Values from experiment

Zr4Al3 (hexagonal, P6/mmm, Z = 1) by measurement -> cell volume 137.7 Å³, or 19.67 Å³ per atom
ZnH5C3N5O3 (Cc, 68 atoms per cell, 296 K, diffraction) by measurement -> cell volume 654.1 Å³, or 9.62 Å³ per atom